Computed values

Formula & Symmetry & System & observed & Method & Remark & Result \\
\hline
NbGaSb & P4/nmm & - & - & r²SCAN & - & average Nb Bader charge 0.90 e; average Ga Bader charge -0.32 e; average Sb Bader charge -0.58 e \\
Tm$_{4}$(Te$_{4}$O$_{10}$)(SO$_{4}$)$_{4}$ & P$\bar{1}$ & - & - & r²SCAN & - & bulk-to-shear modulus ratio 1.09; longitudinal sound velocity v$_{L}$ 3.51 km/s; shear wave velocity 2.26 km/s; average speed of sound 2.48 km/s; θ$_{D}$ 301 K; minimum lattice thermal conductivity 0.75 W/m·K \\
CoC$_{2}$O$_{4}$·2H$_{2}$O & C2/c & - & - & r²SCAN+U+rVV10 & - & net magnetization 0.00 μB/atom \\
Mg$_{4}$Te$_{5}$O$_{3}$ & R3 & - & - & HSE06 & - & electron band mass 0.62 m₀ \\
orthorhombic AgInS$_{2}$ & - & temperature: 300 & - & Boltzmann equation in r²SCAN+rVV10 & - & average κ$_{L}$ at 300 K (BTE, r2SCAN) 0.77 W/m·K; lowest principal lattice thermal conductivity at 300 K from the phonon Boltzmann equation with r2SCAN force constants 0.74 W/m·K; κ$_{ph}$ anisotropy ratio (max/min, 300 K, r2SCAN-BTE) 1.09; average phonon broadening relative to mode frequency at 300 K from the BTE with the r2SCAN functional 3.09 %; relative coherence contribution to the lattice thermal conductivity at 300 K (BTE, r2SCAN) 14.06 % \\
RuSi & Pnma & - & - & r²SCAN & - & 44 component of the elastic stiffness tensor in Voigt notation 114 GPa; 55 component of the elastic stiffness tensor in Voigt notation 105 GPa; 66 component of the elastic stiffness tensor in Voigt notation 132 GPa \\
amorphous LaAlO3 & - & Bi on La's site, mean over sites & - & HSE06 & this method missed its lab check; a learned potential made the glass; only 3 of 6 sites gave a value; often inside a band & E$_{vert}$(0→-1) referenced to the valence band maximum 5.58 eV; vertical defect level below E$_{c}$, charge state 0 to -1 -0.33 eV \\
NbVW & Imma & - & - & r²SCAN & - & 11 component of the elastic stiffness tensor in Voigt notation 324 GPa; 12 component of the elastic stiffness tensor in Voigt notation 162 GPa; 13 component of the elastic stiffness tensor in Voigt notation 178 GPa; 22 component of the elastic stiffness tensor in Voigt notation 399 GPa; 23 component of the elastic stiffness tensor in Voigt notation 163 GPa; 33 component of the elastic stiffness tensor in Voigt notation 337 GPa \\
CuAl2-type Fe$_{2}$B & - & - & volume = 9.24 Å³/atom (diffraction) & r²SCANh & - & average volume per atom 9.2 Å³/atom \\
AuSc$_{6}$O$_{12}$ & R$\bar{3}$ & - & - & r²SCAN & - & ρλ figure of merit along the worst transport axis 99.4 ×10⁻¹⁶ Ω m²; spin polarisation of the current -100 % \\
Ir$_{2}$PdZn$_{8}$ & Cmmm & - & - & r²SCAN & - & average Bader volume of Ir 20.2 Å3; average Bader volume of Pd 18.8 Å3; average Bader volume of Zn 13.0 Å3 \\
TaTe$_{4}$ & P4/mcc & electrons in the conduction band & - & HSE06 + SOC & - & Seebeck coefficient (1e+18 cm⁻³ doping, 600 K) -8 uV/K; Seebeck coefficient (1e+19 cm⁻³ doping, 600 K) -8 uV/K; Seebeck coefficient (1e+20 cm⁻³ doping, 600 K) -8 uV/K; Seebeck coefficient (1e+21 cm⁻³ doping, 600 K) -6 uV/K \\
Ir$_{5}$InGa$_{4}$ & P4/mmm & (101) facet, d$_{slab}$ = 11.8 Å & - & r²SCAN & - & WF 4.28 eV \\
GeAsP & P21 & - & - & r²SCAN + SOC & The undoped crystal's own electrons and holes change the coefficient by 10 μV/K or more up to 10¹⁸ per cm³ at 900 K, and the second set's often at heavier doping and lower temperature too. Those values hang on the gap, and on giving electrons and holes the same relaxation time. r2SCAN usually makes a gap too narrow. HSE06 gives these bands a gap of 1.42 eV & intrinsic Seebeck coefficient at 600 K -241 uV/K; intrinsic Seebeck coefficient at 900 K -171 uV/K \\
YRuIn$_{4}$ & Pmma & - & - & r²SCAN & - & average Y Bader charge 1.61 e; average Ru Bader charge -1.04 e; average In Bader charge -0.14 e \\
Sr$_{2}$PtH$_{4}$ & I4/mmm & -1% (001) biaxial strain & - & optB88-vdW & - & lowest zone-center optical phonon frequency (negative if imaginary) 86.53 1/cm \\